According to r2SCAN, cubic Ge1 Ni7 Si16 (Fm-3m) has a volume of 13.7 Å³/atom.
According to r2SCAN, rhombohedral Cr1 Hf1 Mo3 Zr1 (R3m) has a volume of 17.3 Å³/atom.
At the r2SCAN level, hexagonal C1 Os1 Tc2 (P-6m2) shows a volume of 12.0 Å³/atom.
According to HSE06, orthorhombic B1 Cr1 Mn1 O4 (Pnma) has a volume of 9.3 Å³/atom.
According to HSE06, Mg3Y2Cu2 (Cmmm) (remark: doubtful: it relaxed to a cell whose proportions differ from the given one's by over 8%) has a volume of 22.5 Å³/atom.
According to r²SCAN+rVV10, monoclinic Ag1 B1 F6 (C2/m) has a volume of 12.7 Å³/atom.
According to HSEsol, tetragonal Cu7 In8 Pb1 Te16 (I-4) has a volume of 30.9 Å³/atom.
According to r2SCAN, tetragonal Cs4 F5 Rb1 (I4/m) has a volume of 26.2 Å³/atom.
At the r²SCAN+rVV10 level, monoclinic Br4 Cs2 F2 Np1 (C2/m) shows a volume of 32.3 Å³/atom.
At the PET-OMAD-S (machine-learned potential) level, hexagonal hafnium mononitride (HfN) (P6<sub>3</sub>/mmc) shows a volume of 11.3 Å³/atom. As measured, HfN (Fm-3m) has a volume of 11.53 Å³/atom (diffraction).
At the r2SCAN level, Cs2(O2)(OH) (Fmmm) shows a volume of 20.6 Å³/atom.
At the r2SCAN level, orthorhombic Cu7 In5 Zr1 (Imm2) shows a volume of 16.1 Å³/atom.